At the r²SCAN+rVV10 level, Pm-3m PdCu3(100) on R-3m NaN3(01-12) shows a shortest distance across of 2.27 Å and an interface dipole of 1.76 eV.
Experimentally, CaAl2Si2O8 (anorthite, P-1) has a formation enthalpy of -4243 kJ/mol (298.15 K). According to SevenNet-l3i5 (machine-learned potential), trigonal CaAl2Si2O8 (space group P-3) has a formation energy of -3.0 eV per atom.
At the r²SCAN level, a neutral carbon vacancy (VC) in cubic La21Mn8C12Bi7 (space group Fm-3m) (C-rich) shows a unrelaxed formation energy of 1.56 eV and a change of net moment of 0.5 μB.
At the r²SCAN level, Hf3NbMn4 (space group Pmmm) shows a mean field temperature of 1010 K and a Curie Weiss temperature of 946 K.
According to r²SCAN, BaSrCu4Si2 (space group P-6m2) has a colour CIELAB (L*) of 77, a colour CIELAB (a*) of 3, a colour CIELAB (b*) of 11 and a colour CIELAB (C*) of 12.
According to r²SCAN, tetragonal CrNi2Pd (space group P4/mmm) has a shear modulus of 87.5 GPa, a Young's modulus of 225 GPa, a Poisson ratio of 0.29, a density of 9.24 g/cm³, a hydrostatic bulk modulus of 175 GPa and a universal anisotropy index of 0.75.
According to r²SCAN, orthorhombic ScHf5Ir6 (space group Immm) has a states at the Fermi level of 0.67 per eV per atom.
In experiments on NiCN2 (P63/mmc), the volume is 9.98 Å³/atom (293 K, diffraction). At the GGA-PBEsol level, NiCN2 (space group P-6m2) shows a volume of 9 Å³ per atom.
According to r²SCAN, monoclinic VCrAs4 (space group Cm) has a field gradient Vzz (V) of 2.68 ×10²¹ V/m², a field gradient's asymmetry (V) of 0.38, a quadrupole coupling size (V) of 3.38 MHz, a highest NQR line (V) of 0.713 MHz, a field gradient Vzz (Cr) of -2.53 ×10²¹ V/m² and a field gradient's asymmetry (Cr) of 0.31.
According to r²SCAN, trigonal SrZnSbI (space group P-3m1) has a magnetic moment of 0.0 μB per atom.
When KOH (P21/m) is measured, the formation enthalpy is -424.7 kJ/mol (298 K). According to SCAN, monoclinic KOH (space group P2_1/c) has a formation energy of -1.5 eV per atom.
According to r²SCAN+U+rVV10, NiIrCl5 (space group Immm) has a largest atomic moment of 1.69 μB, a magnetisation of 0.02 T, a size of the spin polarisation at Fermi level of 75 % and a lead of parallel spins over the best other order of -7 meV per magnetic atom.
At the r²SCAN level, hexagonal Zr2Al3C4 (space group P6_3/mmc) shows an interband ε2 (0.5 eV) of 0.00, an interband ε2 (0.75 eV) of 0.01, an interband ε2 (1 eV) of 0.06, an interband ε2 (1.25 eV) of 0.59, an interband ε2 (1.5 eV) of 3.0 and an interband ε2 (2 eV) of 6.4.
At the r²SCAN level, hexagonal FeAs (space group P6_3/mmc) shows a states at the Fermi level of 0.53 per eV per atom.
According to r²SCAN+rVV10, an upper bound, tetragonal TlInSe2 has a depth of the polar well of 0.0 meV per atom and a barrier to reversing the polarisation of 0.0 meV per atom.
Experiment gives Mn2FeSn (alloy, P63/mmc) a saturation moment per atom of 1.045 μB (5 K, neutron powder diffraction). According to r²SCAN, cubic Mn2FeSn (space group F-43m) has a magnetic moment of 2.3 μB per atom.
According to r²SCAN, rhombohedral ScCuS2 (space group R-3m) has a lowest optical phonon at the zone centre (negative if imaginary) of 77.32 cm⁻¹, a mean electronic relative permittivity of 6.644 and a long-wavelength refractive index (mean over directions) of 2.578.
At the HSE06 with spin–orbit coupling level, electrons in Zn4BeS5 (space group I-4m2) shows a Seebeck coefficient at 900 K (doping 1e+18 per cm³) of -466 μV/K, a Seebeck coefficient at 900 K (doping 1e+19 per cm³) of -274 μV/K and a Seebeck coefficient at 900 K (doping 1e+20 per cm³) of -128 μV/K.
At the r²SCAN level, monoclinic Yb2IrGe2 (space group C2/m) shows a sizes of spin moments (with spin-orbit coupling, Yb) of 0.20 μB and a net spin moment (with spin-orbit coupling) of 0.40 μB per formula unit.
According to GGA-PBEsol, Cu2InGaSe2Te2 (space group C2) has a lowest optical phonon at the zone centre (negative if imaginary) of 53.37 cm⁻¹.
At the r²SCAN+U level, rhombohedral Nb3Mo(PO4)6 (space group R3) shows a site moments (Mo) of 1.76 μB.
At the r²SCAN+rVV10 level, FrFeSe2 (space group C2/c) shows an energy above hull of 0.0 meV/atom, a density of 5.48 g/cm³ and a formation energy with spin-orbit coupling of -0.943 eV/atom.
According to HISS, cubic CsPbCl3 (space group Pm-3m) (on the r2SCAN+rVV10 structure) has a theoretical band gap of 2.9 eV.
At the r²SCAN level, trigonal YSc3Cu8 (space group P3m1) shows a shear modulus of 43.8 GPa, a Young's modulus of 116 GPa, a Poisson ratio of 0.32, a density of 6.65 g/cm³, a hydrostatic bulk modulus of 110 GPa and a universal anisotropy index of 0.08.